Computed values

C₂F₆ in C2/m, (130) face by r2SCAN+rVV10 => surface energy 0.10 J/m2
LaSi₃N₅ in P2₁2₁2₁, temp. 600 K by DFT (r2SCAN) => cubic forces at classical thermal displacements percent of harmonic 17, four phonon percent of heat carrying phonons scattering 8, tunnelling percent of conductivity 21
BaNiZr2N4 in Cmcm by DFT (r2SCAN) => states at the Fermi level 0.12 per eV per atom
VBaF₄ in Cmcm by hybrid DFT (HSE06) => sizes of the largest moments within atomic spheres (V) 2.22 μB
NaYbB₄H₁₆ in C2/c by DFT (r2SCAN) => volume 10.1 Å³/atom [experimental value: NaYbB4H16 (Cmcm): volume 10.47 Å³/atom (293 K, diffraction)]
Na₃OCl in Pm3̄m, free carriers (electrons) by r2SCAN with spin–orbit coupling => Seebeck coefficient at 600 K (doping 1e+18 per cm³) -461 μV/K, Seebeck coefficient at 600 K (doping 1e+19 per cm³) -267 μV/K, Seebeck coefficient at 600 K (doping 1e+20 per cm³) -102 μV/K
γ-Ca₂SiO₄ in Pnma, site: Ca2 by PBEsol ΔSCF, scaled to measurement => estimated energy of Ce³⁺'s lowest 4f-5d absorption 3.35 eV
Cu₂Ge₃O₈ in C2/m by r2SCAN+U => magnetic moment 0.00 μB/atom
NbMg₂O₂F₃ in P2/m by DFT (r2SCAN) => magnetic moment 0.00 μB/atom
HfSnO4 in Cmmm, -1.5% biaxial strain in the (001) plane by DFT (r2SCAN) => energy relative to the unstrained cell 6.903 meV/atom, mean in-plane stress, positive in tension -5.775 GPa
WN2 in P-6m2, -1.2% biaxial strain in the (10-10) plane by DFT (r2SCAN) => volume 9.4 Å³/atom [experimental value: unstrained WN2 (R-3m): volume 13.18 Å³/atom (diffraction)]
Bi₃NaS₄ in C2/m by r2SCAN+rVV10 => volume 24.3 Å³/atom
InAuHf in Cmcm by DFT (LDA) => density of states within about 0.2 eV of the Fermi level 0.420 states/eV per atom
BiI₃ in P3̄1m, substitutional Cr on the Bi site (Cr_Bi) by r2SCAN+rVV10 with HSE06 band edges => zero phonon line (hole capture at charge -1) 1.95 eV, relaxation energy (hole capture at charge -1) 0.62 eV, mean phonon energy (hole capture at charge -1) 10 meV, lower bound on the Huang Rhys factor (hole capture at charge -1) 61.8, classical barrier to nonradiative capture (hole capture at charge -1) 0.70 eV, emission peak if radiative (hole capture at charge -1) 1.32 eV
C15H10O6Zn in P2/c by r2SCAN+rVV10 => nearest neighbours (H–O) 0.99 Å, nearest neighbours (H–C) 1.08 Å, nearest neighbours (C–O) 1.23 Å, nearest neighbours (C–C) 1.38 Å, nearest neighbours (Zn–O) 1.96 Å
full-Heusler SnMnPd₂ by DFT (r2SCAN) => magnetisation 0.78 T, spin polarisation at Fermi level -10 % [experimental value: saturation moment per atom 1.06 μB (L21, spontaneous magnetisation at 4.2 or 5 K)]
CaZr₄P₆O₂₄ in R3̄ by DFT (r2SCAN) => elastic constant (C15) 0.5 GPa
GaB3NP3 in Pm by DFT (PBEsol) => volume 11.8 Å³/atom
Cu3N in Pm-3m by PBEsol+U => lowest optical phonon at the zone centre (negative if imaginary) 89.43 cm⁻¹
Ga₂ZnV in I4̄m2 by DFT (r2SCAN) => log moment slope with log volume 1.07, hydrostatic bulk modulus 120 GPa
MoZr₂O₆ in P1̄ by r2SCAN+U => density 6.08 g/cm³, energy above competing phases 74 meV/atom
Rb3KTl2Br6 in C2/m by r2SCAN+rVV10 => energy above hull 16 meV/atom, cohesive energy 3.04 eV/atom, density 4.33 g/cm³, formation energy with spin-orbit coupling -1.594 eV/atom
C₁₀H₄Br₂N₄S₄ in P2₁/c by HSE06+D3(BJ) => electron effective mass 1.54 m_e
ZnCaOSe in Cmc2₁ by DFT (r2SCAN) => energy above hull 36 meV/atom, cohesive energy 4.23 eV/atom, density 4.38 g/cm³